crystal	space group	case	theory	remark	result	experiment
PdPtAgZn	P4mm	-	r²SCAN	-	energy above the convex hull 12 meV per atom; cohesive energy per atom 3.89 eV/atom; DOS at EF 0.28 per eV per atom; bare Sommerfeld coefficient 2.60 mJ/(mol K²); calculated density 13.09 g/cm³; ΔEf with SOC -0.341 eV/atom	-
tetragonal GaZn2Pd4Ge	P4/mmm	-	r²SCAN	-	energy above the convex hull 76 meV per atom; cohesive energy per atom 3.75 eV/atom; DOS at EF 0.40 per eV per atom; bare Sommerfeld coefficient 7.44 mJ/(mol K²); calculated density 10.12 g/cm³	-
hexagonal MnSc2Si3	P63/mmc	-	r²SCAN	-	energy above the convex hull 98 meV per atom; cohesive energy per atom 4.81 eV/atom; DOS at EF 0.43 per eV per atom; bare Sommerfeld coefficient 6.06 mJ/(mol K²); calculated density 4.20 g/cm³	-
tetragonal PtFeTi2	P4/mmm	-	PBEsol+DMFT	-	linear specific heat coefficient γ 11.164 mJ/(mol K²)	-
trigonal Zn2Pd2LaBa	P-3m1	-	r²SCAN	-	energy above the convex hull 6 meV per atom; cohesive energy per atom 3.48 eV/atom; DOS at EF 0.71 per eV per atom; bare Sommerfeld coefficient 9.96 mJ/(mol K²); calculated density 6.97 g/cm³	-
monoclinic Rh5Zr	P2/m	-	PBEsol+DMFT	-	linear specific heat coefficient γ 21.576 mJ/(mol K²)	-
hexagonal scandium monosulfide (ScS)	P-6m2	-	PET-OMAD-S (machine-learned potential)	-	min. optical phonon freq. at Γ (imag. as negative) 306.1 1/cm; average linear thermal expansion coefficient at 300 K 11.35 ×10⁻⁶ K⁻¹; in-plane (⊥ c) coefficient of linear thermal expansion at 300 K 12.21 ×10⁻⁶ K⁻¹; linear thermal expansion coefficient parallel to the c axis at 300 K 9.623 ×10⁻⁶ K⁻¹; Grüneisen parameter at 300 K 1.530; isobaric heat capacity at 300 K 45.44 J/(mol K)	-
Cu3Au-type Ni3Pt	-	biaxially strained by +1.5% in the (001) plane	PBEsol+DMFT	-	linear specific heat coefficient γ 42.92 mJ/(mol K²)	-
monoclinic Rh3S8	P21/c	-	r²SCAN	-	energy above the convex hull 0.0 meV per atom; cohesive energy per atom 4.13 eV/atom; DOS at EF 0.36 per eV per atom; bare Sommerfeld coefficient 9.3 mJ/(mol K²); calculated density 5.10 g/cm³	-
orthorhombic Pd2ThLu	Amm2	-	r²SCAN	-	energy above the convex hull 0.0 meV per atom; cohesive energy per atom 5.49 eV/atom; DOS at EF 0.76 per eV per atom; bare Sommerfeld coefficient 7.16 mJ/(mol K²); calculated density 11.32 g/cm³; ΔEf with SOC -0.878 eV/atom	-
cubic SnAlGa	F-43m	-	r²SCAN	-	energy above the convex hull 139 meV per atom; cohesive energy per atom 3.09 eV/atom; DOS at EF 0.12 per eV per atom; bare Sommerfeld coefficient 0.87 mJ/(mol K²); calculated density 5.16 g/cm³; ΔEf with SOC 0.141 eV/atom	-
monoclinic PtNi	Cm	-	r²SCAN	-	energy above the convex hull 39 meV per atom; cohesive energy per atom 5.26 eV/atom; DOS at EF 0.75 per eV per atom; bare Sommerfeld coefficient 3.52 mJ/(mol K²); calculated density 15.9 g/cm³; ΔEf with SOC -0.084 eV/atom	PtNi (P4/mmm): formation enthalpy -19 kJ/mol (298 K, calorimetry); Pt0.5Ni0.5 (alloy, disordered fcc, Fm-3m): Sommerfeld coefficient 12.81 mJ/(mol K²) (polycrystal, disordered, low-temperature specific heat)
monoclinic Pt2Rh4V	C2/m	-	r²SCAN	-	energy above the convex hull 39 meV per atom; cohesive energy per atom 5.68 eV/atom; DOS at EF 0.89 per eV per atom; bare Sommerfeld coefficient 14.77 mJ/(mol K²); calculated density 14.44 g/cm³; ΔEf with SOC -0.281 eV/atom	-
orthorhombic Ni7Co3	Amm2	-	r²SCAN	-	energy above the convex hull 11 meV per atom; cohesive energy per atom 4.68 eV/atom; DOS at EF 0.84 per eV per atom; bare Sommerfeld coefficient 19.8 mJ/(mol K²); calculated density 9.21 g/cm³	-
non-crystalline Si0.61B0.39O1.06N0.5	-	-	r²SCAN+rVV10	a learned potential made the glass	vibrational entropy at 300 K 1.43 k_B per atom; ZPE 117 meV per atom	-
orthorhombic InLuBa2Se5	Cmc21	-	r²SCAN+rVV10	-	vib. entropy (50 K) 61.2 J/(mol K); vib. entropy (100 K) 159.3 J/(mol K); vib. entropy (200 K) 294.3 J/(mol K); vib. entropy (298 K) 379.8 J/(mol K); vib. entropy (600 K) 534.6 J/(mol K); vib. entropy (1000 K) 648.9 J/(mol K)	-
Ba2PtSi	R3m	-	r²SCAN+rVV10	-	energy above the convex hull 90 meV per atom; cohesive energy per atom 4.58 eV/atom; DOS at EF 0.74 per eV per atom; bare Sommerfeld coefficient 7.00 mJ/(mol K²); calculated density 5.69 g/cm³; ΔEf with SOC -0.720 eV/atom	-
orthorhombic SnLa4GeN	Cmcm	-	r²SCAN	-	energy above the convex hull 66 meV per atom; cohesive energy per atom 4.99 eV/atom; DOS at EF 0.50 per eV per atom; bare Sommerfeld coefficient 8.26 mJ/(mol K²); calculated density 6.18 g/cm³; ΔEf with SOC -1.046 eV/atom	-
hexagonal Ru5Ta	P-62m	-	PBEsol+DMFT	-	linear specific heat coefficient γ 18.384 mJ/(mol K²)	-
trigonal Ga3Sr4	P-3	-	r²SCAN	-	energy above the convex hull 72 meV per atom; cohesive energy per atom 2.61 eV/atom; DOS at EF 0.97 per eV per atom; bare Sommerfeld coefficient 16.10 mJ/(mol K²); calculated density 3.90 g/cm³	-
rhombohedral Al4Nb4Si4C11	R-3m	-	a learned potential, harmonic, on a structure that the potential relaxed and DFT didn't	-	MLIP ratio of the top to the bottom of the first phonon gap (1 if gapless) 1; ZPE (MLIP) 91.6 meV per atom; vibrational entropy at 298 K from a machine-learning potential 288 J/(mol K)	-
K3Na4Hg4	Immm	-	r²SCAN	-	energy above the convex hull 19 meV per atom; cohesive energy per atom 0.98 eV/atom; DOS at EF 0.37 per eV per atom; bare Sommerfeld coefficient 9.7 mJ/(mol K²); calculated density 4.39 g/cm³; ΔEf with SOC -0.210 eV/atom	-
Sc4SnN2S	P-6m2	-	r²SCAN	-	energy above the convex hull 45 meV per atom; cohesive energy per atom 5.75 eV/atom; DOS at EF 0.34 per eV per atom; bare Sommerfeld coefficient 6.48 mJ/(mol K²); calculated density 4.75 g/cm³; ΔEf with SOC -1.761 eV/atom	-
melilite-type Be2Er2GeO7	-	-	r²SCAN	-	heat capacity at constant volume (50 K) 29 J/(mol K); heat capacity at constant volume (100 K) 78 J/(mol K); heat capacity at constant volume (200 K) 154 J/(mol K); heat capacity at constant volume (298 K) 203 J/(mol K); heat capacity at constant volume (600 K) 265 J/(mol K); heat capacity at constant volume (1000 K) 286 J/(mol K)	-
V5S8	C2/m	-	r²SCAN	-	specific heat capacity at 300 K 0.568 J/(g K); molar electronic heat capacity Ce 3 J/(mol K)	-
BaNd2PdO5	P4/mbm	-	r²SCAN	-	heat capacity at constant volume (50 K) 45.9 J/(mol K); heat capacity at constant volume (100 K) 103.5 J/(mol K); heat capacity at constant volume (200 K) 162.9 J/(mol K); heat capacity at constant volume (298 K) 189.0 J/(mol K); heat capacity at constant volume (600 K) 214.2 J/(mol K); heat capacity at constant volume (1000 K) 220.5 J/(mol K)	-
Ba2AgBi	P4/mmm	-	r²SCAN+rVV10	-	energy above the convex hull 125 meV per atom; cohesive energy per atom 3.25 eV/atom; DOS at EF 0.32 per eV per atom; bare Sommerfeld coefficient 3.00 mJ/(mol K²); calculated density 6.73 g/cm³; ΔEf with SOC -0.714 eV/atom	-
Ba2AlGe3	Pmm2	-	r²SCAN	-	energy above the convex hull 66 meV per atom; cohesive energy per atom 3.77 eV/atom; DOS at EF 0.45 per eV per atom; bare Sommerfeld coefficient 6.42 mJ/(mol K²); calculated density 5.11 g/cm³	-
monoclinic GdCI	C2/m	-	r²SCAN+rVV10	-	energy above the convex hull 0.0 meV per atom; cohesive energy per atom 5.52 eV/atom; DOS at EF 0.21 per eV per atom; bare Sommerfeld coefficient 1.50 mJ/(mol K²); calculated density 6.52 g/cm³; ΔEf with SOC -1.028 eV/atom	-
orthorhombic SnCa3H2	Cmcm	-	r²SCAN	-	heat capacity at constant volume (50 K) 37.2 J/(mol K); heat capacity at constant volume (100 K) 71.4 J/(mol K); heat capacity at constant volume (200 K) 93.0 J/(mol K); heat capacity at constant volume (298 K) 105.6 J/(mol K); heat capacity at constant volume (600 K) 130.8 J/(mol K); heat capacity at constant volume (1000 K) 141.6 J/(mol K)	-
MnPdTiSe4	Cm	-	r²SCAN	-	heat capacity at constant volume (50 K) 63.0 J/(mol K); heat capacity at constant volume (100 K) 123.2 J/(mol K); heat capacity at constant volume (200 K) 158.2 J/(mol K); heat capacity at constant volume (298 K) 166.6 J/(mol K); heat capacity at constant volume (600 K) 172.9 J/(mol K); heat capacity at constant volume (1000 K) 173.6 J/(mol K)	-
monoclinic AlGaO3	-	-	r²SCAN	-	vib. entropy (50 K) 2.0 J/(mol K); vib. entropy (100 K) 11.5 J/(mol K); vib. entropy (200 K) 40.0 J/(mol K); vib. entropy (298 K) 69.5 J/(mol K); vib. entropy (600 K) 139.5 J/(mol K); vib. entropy (1000 K) 199.0 J/(mol K)	-